Computed values

When MnAu4 (#87) is calculated with r2SCAN meta-GGA, the slope of ln(magnetic moment) vs. ln(volume) is 0.25 and the inverse volume compressibility is 141 GPa. We ran r2SCAN meta-GGA on Sc2HfS4 (Cmmm) (remark: metallic, and in good metals electrons carry most of the heat) and found that its electronic contribution to the thermal conductivity (WF law, PBEsol, 300 K) is 20 W/(m K), its B/G ratio is 1.44, its longitudinal speed of sound is 5.66 km/s, its shear-wave speed cs is 3.40 km/s, its average sound speed v_avg is 3.76 km/s, its Debye characteristic temperature is 414 K and its κL,min is 0.95 W/(m K). When LaScIr (#129) is calculated with r2SCAN meta-GGA, the average volume per atom is 24 Å3/atom. When a Ni dopant on a Zn site (Ni_Zn) in Dy2ZnS4 (#62) is calculated with HSE06 hybrid DFT (remark: 4f levels left out), the ε(+/0) − Ev is 0.13 eV, the Ec − ε(+/0) is 3.19 eV, the ε(0/−) − Ev is 2.12 eV and the Ec − ε(0/−) is 1.20 eV. When Li on Mg's site in Cu2MgSiSe3S (Cm) (in the growth that favours it most) is calculated with r2SCAN with HSE06 band edges, the defect formation energy of the 0 charge state for EF at the valence band edge is 0.70 eV and the defect formation energy of the -1 charge state for EF at the valence band edge is 0.84 eV. We ran DFT (PBEsol) on ordered MnFe2Al1.5In1.5 (#139) (remark: doubtful: it relaxed to a cell whose proportions differ from the given one's by over 8%) and found that its lowest optical phonon frequency at Γ (imaginary shown as negative) is 45.36 1/cm. We ran HSE06 hybrid DFT on CsGeAsCl6 (P312) and found that its calculated minimum direct band gap is 3.92 eV and its calculated energy gap including spin-orbit interaction is 3.80 eV. We ran r2SCAN meta-GGA on La3ONS2 (#12) and found that its vibrational Helmholtz energy A_vib at 50 K is 40 meV per atom, its vibrational Helmholtz energy A_vib at 100 K is 37 meV per atom, its vibrational Helmholtz energy A_vib at 200 K is 21 meV per atom, its vibrational Helmholtz energy A_vib at 298 K is -4 meV per atom, its vibrational Helmholtz energy A_vib at 600 K is -124 meV per atom and its vibrational Helmholtz energy A_vib at 1000 K is -342 meV per atom. When a Ge dopant on an As site (Ge_As) in ZnAs2 (#96) (Wyckoff position 8b at (0.17, 0.69, 0.45), most favourable chemical potential limit for the defect) is calculated with r2SCAN with HSE06 band edges (remark: further charges may be stable), the defect formation energy of the 0 charge state for EF at the valence band edge is 1.14 eV and the defect formation energy of the -1 charge state for EF at the valence band edge is 1.63 eV. We ran r2SCAN meta-GGA on the Ca–N complex (Ca_Al–N_O) in α-Al2O3 (#167) (remark: Ca_Al–N_O(+5) may not be converged) and found that its binding energy (energy cost of separating the pair) for (Ca_Al-N_O)^5+ from Ca_Al^2+ + N_O^3+ is 1.25 eV. When Cs2RuBr2Cl4 (I4/mmm) is calculated with r2SCAN meta-GGA, the net spin moment is 0.2 μB/atom. When SmPtSn (Pnma) is calculated with r2SCAN meta-GGA, the density of states at the Fermi level is 0.48 per eV per atom. In the lab, PrB2O4Cl (P-1) shows a volume of 13.12 Å³/atom (diffraction). We ran r2SCAN meta-GGA on PrB2O4Cl (P-1) and found that its average volume per atom is 13 Å3/atom. We ran r2SCAN+rVV10 on I4/mmm Bi2O2Se(103) covered by Pm-3m PrCd(110) and found that its minimum interfacial distance is 2.30 Å. When the (10-10) surface of Sc2MgZn3 (P-3m1) (ending in ScZn over ScZn and, on the other side, ending in MgZn over ScZn) is calculated with r2SCAN meta-GGA, the average surface energy is 1.38 J m-2 and the directionally averaged mean tensile surface stress f is 1.1 N/m. We ran r2SCAN meta-GGA on MgRhP (210) (#62) and found that its E_surf is 1.1 J m-2. When NiZnSb (331) (#216) (NM calculation) is calculated with r2SCAN meta-GGA, the E_surf is 1.0 J m-2. We ran r2SCAN meta-GGA on BaPdSn3 (#107) and found that its average QTAIM charge of Ba is 1.26 e, its average QTAIM charge of Pd is -0.86 e and its average QTAIM charge of Sn is -0.13 e. We ran r2SCAN+rVV10 on ordered Cd0.8Zn0.2S (210) (#82) and found that its VBM depth below vacuum is 6.2 eV. When a random substitutional alloy of Ca4Bi1.467As0.533O (#139) is calculated with HSE06 hybrid DFT, the calculated energy gap including spin-orbit interaction is 1.12 eV, the calculated minimum direct band gap is 1.82 eV, the calculated band gap bowing parameter is -0.02 eV and the bowing parameter with spin-orbit coupling is 0.17 eV. We ran r2SCAN meta-GGA on RuB2 (Pmmn) and found that its real part of the relative permittivity at 633 nm is 5.1 and its dielectric loss factor ε″ at 633 nm wavelength is 19. We ran r2SCAN meta-GGA on YAg2Zn4 (#139) and found that its R at λ = 450 nm is 55 %, its R at λ = 550 nm is 56 %, its R at λ = 633 nm is 57 % and its R at λ = 650 nm is 58 %. When Fe3NiAs8 (P2/m) is calculated with r2SCAN meta-GGA, the nearest-neighbour Fe–As distance is 2.32 Å and the nearest-neighbour Ni–As distance is 2.39 Å. When Ba2AuBi (#225) is calculated with r2SCAN+rVV10, the E above hull is 24 meV per atom, the cohesive energy (E_coh) is 3.73 eV atom⁻¹, the D_calc is 7.97 g/cm³ and the formation energy E_f calculated with spin–orbit coupling (SOC) is -1.003 eV atom⁻¹. When Cs2KCuF6 double perovskite is calculated with r2SCAN meta-GGA (remark: without LO-TO splitting), the maximum zone-center phonon frequency (no LO-TO splitting) is 491 1/cm. When CsPt(PO4)2 (R-3) is calculated with r2SCAN meta-GGA, the Cs 5p electron count per atom (filled states) is 6.0, the mean energy of the filled cesium 5p states measured from the Fermi level is -5.58 eV, the Pt 5d electron count per atom (filled states) is 7.4, the mean energy of the filled platinum 5d states measured from the Fermi level is -4.23 eV, the P 3p electron count per atom (filled states) is 1.1 and the mean energy of the filled phosphorus 3p states measured from the Fermi level is -5.22 eV. We ran r2SCAN+rVV10 on ZnNiBr4 (#63) and found that its net spin moment is 0.0 μB/atom. When V2PdN (#194) is calculated with PET-MAD-S 1.6 (machine-learned potential), the lowest optical phonon frequency at Γ (imaginary shown as negative) is 60.58 1/cm. We ran r2SCAN meta-GGA on MoNi5 (P-62m) and found that its density of states at the Fermi level is 1.09 per eV per atom. We ran r2SCAN+rVV10 on BaPb2As2 (#166) and found that its ΔEf is -0.7 eV atom⁻¹. We ran r2SCAN meta-GGA on HfVMn (#74) and found that its G-modulus is 71.3 GPa, its modulus of elasticity is 177 GPa, its negative ratio of transverse to axial strain is 0.24, its D_calc is 9.84 g/cm³, its inverse volume compressibility is 114 GPa and its universal elastic anisotropy index is 0.20. When Mn2NiPdAl4 (#47) (superlattice with 1/1 periodicity) is calculated with LAK (remark: doubtful), the ΔEf is -0.5 eV atom⁻¹.